Reported measurements

compound	volume of the unit cell (measured)
SrMnSn (P4/nmm, Z = 2, diffraction)	168.1 Å³, or 28.01 Å³ per atom
Nd4Au2O9 (Pbcn, Z = 4, diffraction)	881.2 Å³, or 14.69 Å³ per atom
BaCu2(VO4)2 (I-42d, 104 atoms per cell, X-ray diffraction)	1323 Å³, or 12.72 Å³ per atom
Cs2LiCeCl6 (elpasolite (cubic K2NaAlF6 type), Fm-3m, 40 atoms per cell, powder X-ray diffraction)	1216 Å³, or 30.41 Å³ per atom